DFT results

Formula & Space group & Case & Method & Remark & Volume [Å³/atom] & experimental value \\
\hline
ordered Rb0.5Li0.5CeSe2 & Cmcm & - & r2SCAN+rVV10 & - & 29.2 & - \\
Li3Hf2Cu3 & P4/mmm & - & r²SCAN & - & 16.7 & - \\
V3C4 & Immm & - & HSE & - & 7.9 & - \\
La2InBi & Cmcm & - & r2SCAN+rVV10 & - & 35.0 & - \\
ordered CdBeS0.5Te1.5 & P3m1 & - & HSE & - & 26.3 & - \\
Sc1.3Y0.7Si2O7 & C2/m & random-alloy phase & r²SCAN & The cell didn't keep the structure that is given, since the atoms of one kind of site moved 0.12 Å together, so its values are those of a distorted form & 12.0 & - \\
Zn16CrW7O32 & C2 & - & r2SCAN+U & - & 13.1 & - \\
Ba6PdPt2Ag & R3 & - & r²SCAN & - & 41.1 & - \\
Cu6TaVTe8 & P-4m2 & - & r²SCAN & - & 26.1 & - \\
CsK2AcI6 & R3 & - & r2SCAN+rVV10 & - & 51.9 & - \\
Fe5GaGe2 & I4/mmm & - & r²SCAN & - & 12.9 & - \\
Y2NiB10 & Pbam & - & r²SCAN & - & 9.8 & - \\
NiTi2Te4 & P2_1/m & - & r²SCAN & - & 24.4 & - \\
AgAlSe2 & P-4m2 & biaxially strained by +2.4% in the (001) plane & GGA-PBEsol & - & 24.3 & unstrained AgAlSe2 (I-42d): volume = 23.83 Å³/atom (diffraction) \\
Hf4InSnB2 & P-6m2 & - & r²SCAN & - & 18.8 & - \\
MnPd2 & C2/m & - & r²SCAN & - & 14.9 & - \\